First-principles data

[PET-OMat-S (machine-learned potential)] hexagonal zirconium chromium nitride (ZrCrN2) (space group P-6, no. 174): volume = 10.9 Å³/atom
[PET-OMAD-S (machine-learned potential)] tetragonal ordered Hf0.5Zr0.5GeAs (space group P4mm, no. 99): volume = 18.2 Å³/atom
[PBEsol] beta′-molybdic oxide, biaxially strained by +2% in the (001) plane: volume = 14.1 Å³/atom; vs measured: unstrained MoO3 (P21/c): volume 13.18 Å³/atom (diffraction)
[WC] wurtzite germanium carbide: volume = 12.2 Å³/atom